DFT results

Crystal & Space group & Method & Result & experiment \\
\hline
Mg$_2$RhIn & P6$_3$/mmc, no. 194 & r2SCAN meta-GGA & energy above the convex hull 26 meV/atom; cohesive energy 3.22 eV per atom; N(E$_F$) 0.56 per eV per atom; bare electronic specific heat coefficient γ 5.28 mJ/(mol K²); crystallographic density D$_x$ 5.75 g/cm^3 & - \\
Y$_3$ZnSi$_3$ & Imm2, no. 44 & r2SCAN meta-GGA & energy above the convex hull 42 meV/atom; cohesive energy 4.76 eV per atom; N(E$_F$) 0.43 per eV per atom; bare electronic specific heat coefficient γ 7.00 mJ/(mol K²); crystallographic density D$_x$ 4.72 g/cm^3 & - \\
TiNi$_{14}$Sn & P4/mmm, no. 123 & r2SCAN meta-GGA & energy above the convex hull 55 meV/atom; cohesive energy 4.66 eV per atom; N(E$_F$) 1.12 per eV per atom; bare electronic specific heat coefficient γ 42.2 mJ/(mol K²); crystallographic density D$_x$ 9.09 g/cm^3; formation energy per atom including spin-orbit coupling -0.095 eV per atom & - \\
Ti$_2$NiSb & P2$_1$/m, no. 11 & r2SCAN meta-GGA & energy above the convex hull 117 meV/atom; cohesive energy 4.58 eV per atom; N(E$_F$) 0.84 per eV per atom; bare electronic specific heat coefficient γ 7.92 mJ/(mol K²); crystallographic density D$_x$ 6.75 g/cm^3; formation energy per atom including spin-orbit coupling -0.435 eV per atom & - \\
Ca$_4$Pt$_3$ & R$\bar{3}$m, no. 166 & r2SCAN meta-GGA & energy above the convex hull 27 meV/atom; cohesive energy 4.53 eV per atom; N(E$_F$) 0.35 per eV per atom; bare electronic specific heat coefficient γ 5.81 mJ/(mol K²); crystallographic density D$_x$ 7.44 g/cm^3; formation energy per atom including spin-orbit coupling -0.848 eV per atom & - \\
V$_6$IrSn & Pm$\bar{3}$, no. 200 & r2SCAN meta-GGA & energy above the convex hull 68 meV/atom; cohesive energy 5.09 eV per atom; N(E$_F$) 0.90 per eV per atom; bare electronic specific heat coefficient γ 17.04 mJ/(mol K²); crystallographic density D$_x$ 9.02 g/cm^3; formation energy per atom including spin-orbit coupling -0.293 eV per atom & - \\
CuMnIn$_4$Se$_8$ & R3m, no. 160 & r2SCAN+rVV10 & energy above the convex hull 20 meV/atom; cohesive energy 3.48 eV per atom; N(E$_F$) 0.23 per eV per atom; bare electronic specific heat coefficient γ 7.7 mJ/(mol K²); crystallographic density D$_x$ 5.89 g/cm^3 & - \\
CeFeSi-type GdTiGe & - & r2SCAN meta-GGA & energy above the convex hull 6 meV/atom; cohesive energy 4.99 eV per atom; N(E$_F$) 0.34 per eV per atom; bare electronic specific heat coefficient γ 2.40 mJ/(mol K²); crystallographic density D$_x$ 7.17 g/cm^3 & - \\
Sc2MgRh2 & Immm & r2SCAN meta-GGA & energy above the convex hull 119 meV/atom; cohesive energy 4.87 eV per atom; N(E$_F$) 0.56 per eV per atom; bare electronic specific heat coefficient γ 6.60 mJ/(mol K²); crystallographic density D$_x$ 5.87 g/cm^3 & - \\
LaMgPt & P$\bar{6}$2m, no. 189 & r2SCAN meta-GGA & energy above the convex hull 0.0 meV/atom; cohesive energy 4.73 eV per atom; N(E$_F$) 0.79 per eV per atom; bare electronic specific heat coefficient γ 5.58 mJ/(mol K²); crystallographic density D$_x$ 8.43 g/cm^3; formation energy per atom including spin-orbit coupling -0.942 eV per atom & - \\
Ba3Zn4Sn2 & C2/m & r2SCAN meta-GGA & energy above the convex hull 65 meV/atom; cohesive energy 2.53 eV per atom; N(E$_F$) 0.43 per eV per atom; bare electronic specific heat coefficient γ 9.18 mJ/(mol K²); crystallographic density D$_x$ 5.47 g/cm^3; formation energy per atom including spin-orbit coupling -0.470 eV per atom & - \\
L12 Pt$_3$Al & - & r2SCAN meta-GGA & energy above the convex hull 17 meV/atom; cohesive energy 5.88 eV per atom; N(E$_F$) 0.69 per eV per atom; bare electronic specific heat coefficient γ 6.52 mJ/(mol K²); crystallographic density D$_x$ 17.28 g/cm^3; formation energy per atom including spin-orbit coupling -0.695 eV per atom & Pt3Al (P4/mbm): formation enthalpy = -280 kJ/mol (quoted from the de Boer 1988 and Pretorius 1991 compilations); Pt3Al (phase not stated): density = 17.453 g/cm³ (X-ray) \\
BaPd$_2$P & I4$_1$/amd, no. 141 & r2SCAN+rVV10 & energy above the convex hull 114 meV/atom; cohesive energy 4.49 eV per atom; N(E$_F$) 0.30 per eV per atom; bare electronic specific heat coefficient γ 2.80 mJ/(mol K²); crystallographic density D$_x$ 6.21 g/cm^3 & - \\
Pr$_2$Nd$_2$NBr$_2$Cl$_3$ & C2/m, no. 12 & r2SCAN+rVV10 & energy above the convex hull 4 meV/atom; N(E$_F$) 0.04 per eV per atom; bare electronic specific heat coefficient γ 1.0 mJ/(mol K²); crystallographic density D$_x$ 5.42 g/cm^3 & - \\
TiVAs & Pnma & r2SCAN meta-GGA & energy above the convex hull 0.0 meV/atom; cohesive energy 4.95 eV per atom; N(E$_F$) 0.46 per eV per atom; bare electronic specific heat coefficient γ 3.24 mJ/(mol K²); crystallographic density D$_x$ 6.55 g/cm^3 & - \\
La$_2$Y$_2$Ag & I4/mmm, no. 139 & r2SCAN meta-GGA & energy above the convex hull 11 meV/atom; cohesive energy 3.92 eV per atom; N(E$_F$) 0.91 per eV per atom; bare electronic specific heat coefficient γ 10.80 mJ/(mol K²); crystallographic density D$_x$ 5.99 g/cm^3 & - \\